Values from experiment

According to lab measurements, CuS (covellite, P63/mmc, Z = 6) has a volume of the unit cell of 205.7 Å³. In the laboratory, Li2Se (cF12, Fm-3m, Z = 4) shows a volume of the unit cell of 217.1 Å³. In the laboratory, Ca5P12Rh19 (P-62m, 36 atoms per cell, diffraction) shows a volume of the unit cell of 533.1 Å³. In the laboratory, CeB2C2 (P4/mbm, Z = 2, diffraction) shows a volume of the unit cell of 112.2 Å³. In the laboratory, RhGa (B2, Pm-3m, 2 atoms per cell) shows a volume of the unit cell of 27.17 Å³. In the laboratory, Al2Be3Si6O18 (beryl, P6/mcc, 58 atoms per cell, emerald variety) shows a volume of the unit cell of 673.6 Å³. In the laboratory, Gd2SO2 (P-3m1, Z = 1, diffraction) shows a volume of the unit cell of 85.59 Å³. According to lab measurements, Mg2SiO4 (Pnma, 28 atoms per cell, 77 K, diffraction) has a volume of the unit cell of 288.7 Å³.